{"compound": "YAuAl3", "space_group": "#107", "method": "DFT (r2SCAN)", "⟨V_Bader⟩(Y) [Å^3]": 16.7, "⟨V_Bader⟩(Au) [Å^3]": 36.1, "⟨V_Bader⟩(Al) [Å^3]": 14.8}
{"compound": "CeNiGa", "space_group": "Pnma", "method": "DFT (r2SCAN)", "Ce 5d PDOS at EF (states/eV/Ce atom)": 0.52, "Ce 4f PDOS at EF (states/eV/Ce atom)": 2.02, "Ni 3d PDOS at EF (states/eV/Ni atom)": 0.44, "Ga 4s PDOS at EF (states/eV/Ga atom)": 0.020, "Ga 4p PDOS at EF (states/eV/Ga atom)": 0.42}
{"compound": "InCdBi", "space_group": "#62", "method": "MACE-MPA-0 (machine-learned potential)", "formation energy per atom [eV/atom]": 0.03}
{"compound": "amorphous LaAlO3", "system": "Te on Al's site, mean over sites", "method": "hybrid DFT (HSE06)", "remark": "this method failed its lab check; a learned potential made the glass", "E(+1/+3) - E_VBM [eV]": 1.61, "E_CBM - E(+1/+3) [eV]": 3.66}
{"compound": "Tl2Ag2MnO6", "space_group": "#12", "method": "hybrid DFT (HSE06)", "computed Eg [eV]": 1.22}
{"compound": "Sc8Ru2Al", "space_group": "#44", "method": "DFT (r2SCAN)", "real part of the dielectric constant at a wavelength of 633 nm": 4.6, "absorptive part ε2 of the complex permittivity for 633 nm light": 22}
{"compound": "TiPdTe4", "space_group": "#164", "system": "on the lattice of PtPdTe4", "method": "WC", "remark": "doubtful: the average over energy may be far from the value at the Fermi level itself, and can even change the other way", "N(E) within ~0.2 eV of EF [states/eV per atom]": 0.616}
{"compound": "Ge2Si5C", "space_group": "P3m1", "system": "Ga substituting for Si (site 3 of 5), 1 in 20", "method": "DFT (r2SCAN)", "N(E) within ~0.4 eV of EF [states/eV per atom]": 0.096}
{"compound": "Ca2LaCu6", "space_group": "#191", "method": "r2SCAN, from the Fermi surface", "mean intraband plasma frequency [eV]": 4.67}
{"compound": "TaRu3", "space_group": "#166", "system": "(0001) surface, 21.9 Å film", "method": "PET-OMAD-S (machine-learned potential)", "surface energy γ [J/m²]": 2.52}
{"compound": "Ca2Ir4InSn3", "space_group": "#115", "method": "DFT (r2SCAN)", "real part of the dielectric constant at a wavelength of 633 nm": -4.2, "absorptive part ε2 of the complex permittivity for 633 nm light": 17}
{"compound": "La5Fe2Al3", "space_group": "Cmcm", "method": "DFT (r2SCAN)", "formation energy per atom [eV/atom]": -0.19}
{"compound": "germanium(IV) sulfide", "space_group": "#152", "system": "+1.5% biaxial strain in the (0001) plane, other dimensions held", "method": "optB88-vdW", "lowest optical phonon frequency at Γ (imaginary shown as negative) [cm^-1]": 49.14}
{"compound": "Y4Rh3", "space_group": "#166", "method": "DFT (r2SCAN)", "unscreened plasma frequency [eV]": 3.70, "root-mean-square Fermi velocity [×10⁵ m/s]": 5.02, "ρλ [×10⁻¹⁶ Ω m²]": 18.6, "ħω_p,min [eV]": 3.69, "maximum Drude plasma frequency [eV]": 3.73, "resistivity scaling figure of merit ρλ for the best axis [×10⁻¹⁶ Ω m²]": 18.4}
{"compound": "silicon dioxide", "space_group": "#82", "method": "DFT (r2SCAN)", "remark": "without LO-TO splitting", "maximum zone-center phonon frequency (no LO-TO splitting) [cm^-1]": 1191, "experiment": "SiO2 (P42/mnm): highest zone-centre phonon = 966.2 cm⁻¹ (Raman)"}
{"compound": "Sr4GaSn3", "space_group": "Pmm2", "method": "DFT (r2SCAN)", "density of states at the Fermi level [per eV per atom]": 0.27}
{"compound": "Nb6PtIn", "space_group": "Pm-3", "method": "PBEsol+DMFT at 600 K with a fixed double counting, paramagnetic", "DMFT spectral gap in the paramagnetic state [eV]": 0.0, "mass renormalisation factor within DMFT": 1.13, "γ_DMFT per f.u. [mJ/(mol K²)]": 37.6, "DMFT local moment μ_loc (instantaneous) [μB]": 1.744, "long-lived local magnetic moment (DMFT) [μB]": 0.17}
{"compound": "Sc5NbRu6", "space_group": "#71", "method": "DFT (r2SCAN)", "unscreened plasma frequency [eV]": 5.76, "root-mean-square Fermi velocity [×10⁵ m/s]": 6.03, "ρλ [×10⁻¹⁶ Ω m²]": 9.69, "ħω_p,min [eV]": 5.40, "maximum Drude plasma frequency [eV]": 6.27, "resistivity scaling figure of merit ρλ for the best axis [×10⁻¹⁶ Ω m²]": 8.58}
{"compound": "junction between Ca0.5Sr0.5TiO3 and NaTaO3, (001) orientation, at the in-plane lattice constant of Ca0.5Sr0.5TiO3", "method": "a dielectric-dependent hybrid+SOC", "remark": "this method failed a lab check: barrier for electrons", "conduction band lineup (NaTaO3 measured from Ca0.5Sr0.5TiO3) [eV]": 0.229}
{"compound": "Na2LaReN4", "space_group": "#31", "method": "DFT (r2SCAN)", "E_above_hull [meV per atom]": 0.0, "cohesive energy of the solid [eV/atom]": 4.89, "theoretical density [g/cm^3]": 5.23, "spin-orbit-corrected formation energy per atom [eV/atom]": -0.787}
{"compound": "Ba2Sc2(B2O5)(BO3)2", "space_group": "#15", "method": "DFT (r2SCAN)", "remark": "without LO-TO splitting", "maximum zone-center phonon frequency (no LO-TO splitting) [cm^-1]": 1438}
{"compound": "Zr3O3N2", "space_group": "#63", "system": "F_i", "method": "r2SCAN, against HSE06's band edges", "donor depth below Ec [eV]": 2.76, "acceptor energy level EA measured from the top of the valence band [eV]": 1.32, "energy separation between the deepest defect level and the nearest band edge [eV]": 1.32}
{"compound": "Sr2AlSn3", "space_group": "R3m", "method": "isotropic Eliashberg theory in r2SCAN", "superconducting critical temperature Tc from the isotropic Eliashberg equations [K]": 0.0}
{"compound": "B2 LaAg", "method": "LAK", "cell volume per atom [Å³ per atom]": 30.3, "experiment": "volume = 26.58 Å³/atom (diffraction)"}